Computed values

Within r2SCAN+rVV10, quasi-harmonic to first order, at constant pressure, with the electrons' part, if any, sphalerite (ZnS) is found to have a CP (r²SCAN, T = 300 K) of 45.2 J/(mol K). In the lab, ZnS (F-43m) shows a heat capacity of 46 J/(mol K) (298.15 K, evaluated table of thermochemical data).

monoclinic NbGaO4 in #12 was studied in r2SCAN, quasi-harmonic to first order, at constant pressure, with the electrons' part, if any, where its CP (r²SCAN, T = 300 K) equals 112.2 J/(mol K).

Within r2SCAN, quasi-harmonic to first order, at constant pressure, with the electrons' part, if any, orthorhombic Mg8WO32S7 in #35 is found to have a CP (r²SCAN, T = 300 K) of 787 J/(mol K).

orthorhombic ReY3O7 in #20 was studied in r2SCAN, quasi-harmonic to first order, at constant pressure, with the electrons' part, if any, where its CP (r²SCAN, T = 300 K) equals 217 J/(mol K).

Within r2SCAN, quasi-harmonic to first order, at constant pressure, with the electrons' part, if any, Th2Zn17-type Al2Fe15Sm2 is found to have a CP (r²SCAN, T = 300 K) of 456 J/(mol K).

ZnAl2GeN4 in I-42m was studied in r2SCAN+rVV10, quasi-harmonic to first order, at constant pressure, with the electrons' part, if any, where its CP (r²SCAN, T = 300 K) equals 131.2 J/(mol K).

Within r2SCAN, quasi-harmonic to first order, at constant pressure, with the electrons' part, if any, BaGa2SiSe6 in P1 is found to have a CP (r²SCAN, T = 300 K) of 235 J/(mol K).

Within r2SCAN, quasi-harmonic to first order, at constant pressure, with the electrons' part, if any, orthorhombic Rh5CaAs2 in #71 is found to have a CP (r²SCAN, T = 300 K) of 196.0 J/(mol K).

Within r2SCAN, quasi-harmonic to first order, at constant pressure, with the electrons' part, if any, CoAs in Pnma is found to have a CP (r²SCAN, T = 300 K) of 47.6 J/(mol K).

tetragonal In2Ba3O6 in #139 was studied in r2SCAN, quasi-harmonic to first order, at constant pressure, with the electrons' part, if any, where its CP (r²SCAN, T = 300 K) equals 245 J/(mol K).

Within r2SCAN, quasi-harmonic to first order, at constant pressure, with the electrons' part, if any, cubic BiMg23Sr6 in #225 is found to have a CP (r²SCAN, T = 300 K) of 741 J/(mol K).

Within r2SCAN, quasi-harmonic to first order, at constant pressure, with the electrons' part, if any, tetragonal Pd21Mn11 in #123 is found to have a CP (r²SCAN, T = 300 K) of 794 J/(mol K).

orthorhombic LiN in #62 was studied in r2SCAN, quasi-harmonic to first order, at constant pressure, with the electrons' part, if any, where its CP (r²SCAN, T = 300 K) equals 37.2 J/(mol K).

orthorhombic Zn2Ag4Zr3 in #66 was studied in r2SCAN+rVV10, quasi-harmonic to first order, at constant pressure, with the electrons' part, if any, where its CP (r²SCAN, T = 300 K) equals 223.2 J/(mol K).

Within r2SCAN+rVV10, quasi-harmonic to first order, at constant pressure, with the electrons' part, if any, cubic Bi3Th4 in #220 is found to have a CP (r²SCAN, T = 300 K) of 177.8 J/(mol K).

trigonal MoTa4C4 in #156 was studied in r2SCAN, quasi-harmonic to first order, at constant pressure, with the electrons' part, if any, where its CP (r²SCAN, T = 300 K) equals 174.6 J/(mol K).